First-principles data

[r²SCAN] Pt2Si in I4/mmm, at 6 GPa: volume = 15.1 Å³/atom; vs measured: Pt2Si (I4/mmm) at ambient pressure: volume = 15.49 Å³/atom (diffraction)
[HSE06] CsNaTe2 in P63/mmc: calculated least direct gap = 1.08 eV